r2SCAN gives LaAuGe (space group P6₃mc) (under 1.5 GPa) an a of 4.475 Å, a cell length c of 8.129 Å, a crystallographic density D_x of 9.622 g/cc, a ⟨d_NN⟩ of 2.791 Å, a minimum first-shell distance around Ge of 2.599 Å and a largest Ge–ligand distance in the first coordination shell of 2.599 Å. As measured, LaAuGe (P63mc) at ambient pressure has a = 4.462, c = 8.161 Å (diffraction).
RPBE predicts that SnSi₃ (space group P3m1) ((0001) in-plane biaxial strain of -1.6%) has a calculated band gap E_g of 0.0 eV.
PBE+D3 gives CaF2 (space group Fm-3m) a static relative permittivity of 8. Experimentally, it has a static permittivity of 6.81 (fluorite, at 1 MHz).
LDA gives an atomically thin sheet of ZrSnS₂Se₂ (space group Pm) (1L) a cleavage energy E_cl of 0.2 J/m^2.
PBEsol+DMFT at 600 K gives KTl₂PdCl₅ (space group P4/mmm) (double counting: following, kelvin: 600) a magnetic-ion contribution to the states at the poorer edge of the DMFT gap (0 if there is no gap or a wide band sets it) of 0.0 %.
r2SCAN+rVV10 gives Cs₂SnO₂Se (space group Cmcm) a crystallographic density D_x of 5.40 g/cc, an E_compound − E_competing phases of -27 meV per atom and an atomization energy per atom of 3.90 eV atom⁻¹.
r2SCAN gives Zr₅Rh₃N (space group P6₃/mcm) an average volume per atom of 17 Å3/atom.
WC gives MgMoN2 (space group P63/mmc) a calculated band gap E_g of 0.7 eV.
r2SCAN+rVV10 predicts that Cu₂Te (space group P3̄m1) has a calculated band gap E_g of 0.0 eV. Experimentally, Cu2Te (hexagonal) has a band gap of 1.1 eV (300 K, direct, uncertain).
r2SCAN+D4 predicts that Hg₂AuSe₂F (space group C2/m) has an E_form of -0.5 eV atom⁻¹.
r2SCAN predicts that CaGa (space group Pm3̄m) has an E_form of -0.5 eV atom⁻¹.
r2SCAN gives La₂TbAl₆ (space group P6/mmm) an E_form of -0.5 eV atom⁻¹.
r2SCAN predicts that costibite (CoSbS) has a plasmonic figure of merit −ε′/ε″ at 633 nm of 0.00, a reflectance at 633 nm of 50 %, a daylight transmittance at a film thickness of 10 nm of 22 %, a difference in reflectivity between polarization directions at a wavelength of 633 nm of 3 points, an imaginary part of the interband dielectric function averaged over 800–2500 nm of 4.0 and a spectrally averaged (700–1350 nm) volume-normalised absorption of a small nanosphere in water of 1.4 μm² per μm³.
r2SCAN+rVV10 gives InBr (space group Fm3̄m) a m*_DOS,e of 0.70 mₑ, an electron effective mass in the lightest direction of 0.28 mₑ, a heaviest principal electron mass of 0.28 mₑ, a vertical energy gap from the conduction band edge to the next band up of 2.08 eV, a hole density-of-states effective mass of 0.69 mₑ and a lowest hole effective mass in any crystal direction of 0.29 mₑ.
r2SCAN+rVV10 predicts that LiMn₂Br₂Cl₄ (space group P1) has an E_compound − E_competing phases of 8 meV per atom.
LDA predicts that CaNi2P2 (space group I4/mmm) has an E_form of -1.0 eV atom⁻¹.
r2SCAN+rVV10 predicts that LaPtH₄ (space group Immm) has a crystallographic density D_x of 8.25 g/cc, an E_compound − E_competing phases of -14 meV per atom, an atomization energy per atom of 3.91 eV atom⁻¹ and a N(E_F) of 0.29 per eV per atom.
PBE gives GaAlV₂O₈ (space group Cm) a crystallographic density D_x of 3.95 g/cc, an E_compound − E_competing phases of 38 meV per atom and an atomization energy per atom of 5.82 eV atom⁻¹.
LDA gives wurtzite LiI a lowest zone-centre optic mode frequency (negative when imaginary) of 29.14 cm^-1, an ε_∞ (isotropic average) of 3.418, a coefficient of linear expansion at 300 K averaged over the three principal axes of 17.01 ppm/°C, an in-plane (⊥ c) coefficient of linear thermal expansion at 300 K of 21.70 ppm/°C, a linear thermal expansion coefficient parallel to the c axis at 300 K of 7.613 ppm/°C and an overall Grueneisen parameter (T = 300 K) of 0.756. As measured, LiI (Fm-3m) has an electronic permittivity of 3.8, a linear thermal expansion coefficient of 59 10⁻⁶/K, a linear thermal expansion coefficient of 56 10⁻⁶/K (273 to 350 K) and a Grüneisen parameter of 2.22 (298.15 K, thermodynamic). As measured, LiI (NaCl type, Fm-3m) has a linear thermal expansion coefficient of 58 10⁻⁶/K.
MACE-MPA-0 (machine-learned potential) gives Au₂AgSn (space group P6̄m2) an elastic tensor component C11 of 66.15 GPa, an elastic tensor component C12 of 76.66 GPa, an elastic tensor component C13 of 61.65 GPa, an elastic tensor component C33 of 117.9 GPa and an elastic tensor component C44 of 20.15 GPa.
r2SCAN predicts that SrPb₂(PF₆)F₅ (space group P1) has an average volume per atom of 16 Å3/atom.
SevenNet-0 (machine-learned potential) predicts that MoZrTiN₃ (space group I4mm) has a lowest zone-centre optic mode frequency (negative when imaginary) of 54.34 cm^-1.
PET-OMAD-S (machine-learned potential) gives w-BN (under +1.5% shear between [112̄0] and [0001]) an E(ε) − E(0) of 1.266 meV per atom and a σ_shear of 4.640 GPa.
PBEsol gives wurtzite AlN (space group P63mc) (-2.25% uniaxial strain along [11-20]) a mean ε_trans of 0.556 %.